DFT results

With r2SCAN, we obtain for a (011)-oriented surface of orthorhombic Fe2CoAl [#71] (top layer half a layer of Al, then Fe) a surface energy of 2.5 J/m².
Calculations on beta-vanadyl phosphate [#62] (temperature: 300) with Boltzmann equation in r2SCAN+U yield a mean lattice thermal conductivity at 300 K by the Boltzmann equation in r2SCAN+U of 5.34 W/(m K), a lattice thermal conductivity in r2SCAN+U at 300 K in the worst direction of 2.96 W/(m K), a ratio of the lattice thermal conductivity in r2SCAN+U at 300 K in the best direction to that in the worst of 3.2, a mean width of the phonons, as a share of their frequency, in r2SCAN+U at 300 K of 1.7 % and a share of the lattice thermal conductivity that is tunnelling between modes at 300 K by the Boltzmann equation in r2SCAN+U of 9.27 %.
Calculations on CaMg2F6 [C2/m] with r2SCAN yield an isochoric specific heat at 298 K of 0.915 J/(g K).
With r2SCAN with HSE06 band edges, we obtain for a native copper interstitial in orthorhombic Cu3PSe2S2 [#31] a zero phonon line (hole capture at charge 0) of 0.86 eV, a relaxation energy (hole capture at charge 0) of 0.27 eV, an emission peak if radiative (hole capture at charge 0) of 0.59 eV and an emission width at 300 K (hole capture at charge 0) of 0.28 eV.
With r2SCAN+U, we obtain for triclinic MgMnV(PO4)2F2 [#1] a net magnetic moment of 0.0 μB per atom.
With r2SCAN + spin-orbit coupling, we obtain for electrons in BaCa2O3 [P-3m1] a Seebeck coefficient at 300 K (doping 1e+18 per cm³) of -542 μV/K, a Seebeck coefficient at 300 K (doping 1e+19 per cm³) of -345 μV/K, a Seebeck coefficient at 300 K (doping 1e+20 per cm³) of -162 μV/K and a Seebeck coefficient at 300 K (doping 1e+21 per cm³) of -46 μV/K.
Calculations on conduction electrons in rhombohedral GeSbTe3 [#148] with HSE06 + spin-orbit coupling yield a Seebeck coefficient at 900 K (doping 1e+18 per cm³) of -144 μV/K, a Seebeck coefficient at 900 K (doping 1e+19 per cm³) of -245 μV/K and a Seebeck coefficient at 900 K (doping 1e+20 per cm³) of -190 μV/K.
With r2SCAN+rVV10, we obtain for monoclinic Ca3Ce2ThP6 [#12] a computed least direct gap with spin-orbit coupling of 0.82 eV.
With r2SCAN, from the optical spectrum, we obtain for cubic Pr12Ni6Sb [#204] a plasma energy of the free electrons of 1.93 eV.
With HSE06, we obtain for a phosphorus substitutional on nitrogen next to fluorine at an interstitial site in gallium nitride a metastable transition level above valence band (0/-1) of 1.22 eV and a metastable transition level below conduction band (0/-1) of 1.98 eV.
With r2SCAN, we obtain for monoclinic NiPdAs6 [#12] an electrons per atom (filled shells, Ni 3d) of 8.8, a band centre from the Fermi level (filled shells, Ni 3d) of -2.83 eV, an electrons per atom (filled shells, Pd 4d) of 9.0, a band centre from the Fermi level (filled shells, Pd 4d) of -4.37 eV, an electrons per atom (filled shells, As 4s) of 1.7 and a band centre from the Fermi level (filled shells, As 4s) of -11.42 eV.
Calculations on a tantalum substitutional on niobium (site 1 of 3) in trigonal Nb3WSi2C6 [#156] (sublattice concentration 1/9) with r2SCAN yield a density of states within about 0.4 eV of the Fermi level of 0.400 states/eV per atom.
With RS-DDH, we obtain for orthorhombic tridymite (silica) [#20] (P = 4.5 GPa) a computed smallest direct gap of 10.24 eV. In experiments on SiO2 (P42/mnm) at ambient pressure, the optical gap is 8.75 eV (single crystal, 290 K, optical absorption threshold).
With r2SCAN with HSE06 band edges, we obtain for a fluorine substitutional on selenium in tetragonal Cu2InAlSe4 [#82] a unpaired electrons (charge +1) of 0.00, a unpaired electrons (charge 0) of 1 and a unpaired electrons (charge -1) of 0.00.
Calculations on hexagonal GaTaSe2 [#187] with r2SCAN yield a plasma frequency of 3.40 eV, a rms Fermi velocity of 5.14 ×10⁵ m/s, a resistivity times mean free path of 23.2 ×10⁻¹⁶ Ω m², a lowest plasma frequency of 3.01 eV, a highest plasma frequency of 3.57 eV and a resistivity times mean free path along best axis of 20.9 ×10⁻¹⁶ Ω m².
Calculations on InTaO4 [I41md] with r2SCAN yield a bulk modulus of 212 GPa. Experiment gives InTaO4 (P2/c) a bulk modulus of 179 GPa (powder, X-ray diffraction under pressure).